Calculated properties

[r²SCANh] yellow-phase CsSnI3 [Pnma], on the r2SCAN+rVV10 structure: calculated energy gap = 2.79 eV
[DFT-HSE06] Sc₆AsP₅ [C2/m]: calculated energy gap = 0.00 eV
[r²SCAN+U] rutile SnO₂, nonmagnetic calculation: calculated energy gap = 1.77 eV; vs measured: SnO2 (rutile, P42/mnm): band gap 3.6 eV (single crystal)
[DFT-r2SCAN] Ru₂CoLaB₂ [Cmmm]: calculated energy gap = 0.00 eV
[DFT-HSE06] AcPuO5 [Immm]: calculated energy gap = 2.95 eV
[r²SCAN+rVV10] NaRbSiS₃ [P1̄]: calculated energy gap = 3.45 eV
[DFT-r2SCAN] Nb₂O₃ [C2/c]: calculated energy gap = 0.00 eV
[DFT-HSE06] C4H14N2O6S2Zn [C2/c]: calculated energy gap = 6.23 eV
[DFT-r2SCAN] Ca6PdAg [I4/mmm]: calculated energy gap = 0.00 eV
[DFT-HSE06] Ga₂BaAs₂ [P2/m]: calculated energy gap = 0.53 eV
[mBJ] ZnCdSSe [P6₃mc], biaxially strained by +2% in the (101̄0) plane: calculated energy gap = 2.41 eV; vs measured: Cd0.5Zn0.5S0.5Se0.5 (wurtzite, P63mc): band gap 2.45 eV (film, 300 K, optical transmission)
[DFT-HSE06] Ti₄Sr₃BaO₁₂ [Amm2], at the lattice parameters of BaSr₃Zr₄O₁₂: calculated energy gap = 3.19 eV; vs measured: Ba0.25Sr0.75TiO3 (alloy, Pm-3m): band gap 3.4 eV (film, UV-vis spectrophotometry)
[DFT-HSE06] MoBi₂₃As₈Te₂₄ [Cm]: calculated energy gap = 0.49 eV
[DFT-HSE06] double perovskite Ca2FeOsO6 [P21/c]: calculated energy gap = 2.23 eV; vs measured: band gap 1.2 eV
[DFT-HSE06] VAlO₄ [I4₁/amd], at the lattice parameters of ScVO₄: calculated energy gap = 4.09 eV
[DFT-HSE06] Cu₄Na₃S₄ [Pbam]: calculated energy gap = 0.00 eV; vs measured: band gap 0 eV (metallic, no gap)
[DFT-r2SCAN] YSc2Ga3N6 [Cm]: calculated energy gap = 1.43 eV
[optPBE-vdW] VMoTa₂C₄ [Pmm2]: calculated energy gap = 0.00 eV
[DFT (LDA)] Sc3Ga2N5 [Immm], (010) surface, 6.7 Å film: calculated energy gap = 0.79 eV
[DFT-r2SCAN] Rh₆SrGeAs₃ [P6̄m2]: calculated energy gap = 0.00 eV
[HSEsol] Pt₄CuCs₇Br₈Cl₁₆ [Cmm2]: calculated energy gap = 1.61 eV
[DFT-r2SCAN] Mg₃Si₆As₈ [P4₃32]: calculated energy gap = 2.01 eV
[B3PW91] GaIn₆N₇ [R3]: calculated energy gap = 1.03 eV
[DFT-HSE06] ReCa₄N₅ [I4]: calculated energy gap = 2.48 eV